First-principles data

Compound & Symmetry & System & Theory & Result & measured \\
\hline
KGeP & R3m & - & DFT-r2SCAN & calculated direct band gap 1.439 eV & - \\
I$_{6}$SnSr$_{2}$ & C2/m & nanosheet, 2 layers & HSE06+D3 & calculated direct band gap 3.357 eV; directionally averaged hole effective mass (harmonic mean) 1.147 mₑ & - \\
F$_{6}$Pb$_{2}$Sr & Immm & - & r2SCAN+rVV10+SOC & calculated direct band gap 4.857 eV & - \\
CuAgSc2S3Te & Cm & - & sX-LDA & calculated direct band gap 1.918 eV & - \\
silver diphosphide & P2$_{1}$/c & +1% biaxial strain in the (100) plane & evGW0@r2SCAN & calculated direct band gap 1.246 eV & - \\
AuBaNaSe$_{2}$ & P2/c & - & OFR2 & calculated direct band gap 2.498 eV & - \\
Al$_{3}$As$_{5}$GaIn & R3m & - & DFT-HSE06 & calculated direct band gap 1.320 eV & - \\
LaY2LuO6 & P3m1 & -1% biaxial strain in the (0001) plane & DFT-HSE06 & calculated direct band gap 5.838 eV; ΔE vs. the undeformed cell 2.506 meV per atom; average in-plane stress (σ$_{xx}$ + σ$_{yy}$)/2 (tensile > 0) -2.898 GPa & - \\
SrCu2O2 & I41/amd & +1.5% biaxial strain in the (001) plane & DFT-HSE06 & calculated direct band gap 3.324 eV & unstrained SrCu2O2 (I41/amd): band gap = 3.3 eV \\
2H-copper aluminum oxide & P6$_{3}$/mmc & +1.6% biaxial strain in the (10-10) plane & mBJ & calculated direct band gap 3.204 eV & - \\
carbon disulfide & P4$_{2}$/mnm & - & r2SCAN+D3(BJ) & calculated direct band gap 3.167 eV & - \\
CdHfO3 & R-3 & at 6 GPa & HSE06@PBE & calculated direct band gap 4.904 eV & - \\
C$_{4}$H$_{12}$F$_{4}$O$_{2}$Se$_{2}$Sn$_{2}$ & P$\bar{1}$ & at 2 GPa & PBEsol+D3(BJ) & calculated direct band gap 3.756 eV & - \\
In$_{3}$S$_{6}$Sc & R$\bar{3}$ & +1% biaxial strain in the (10-10) plane, other dimensions held & DFT-HSE06 & calculated direct band gap 2.074 eV & - \\
SnCdTe2 & P3m1 & - & HSEsol & calculated direct band gap 1.435 eV & - \\
Ga2AlP2As & Pmm2 & - & DFT-r2SCAN & calculated direct band gap 1.781 eV & - \\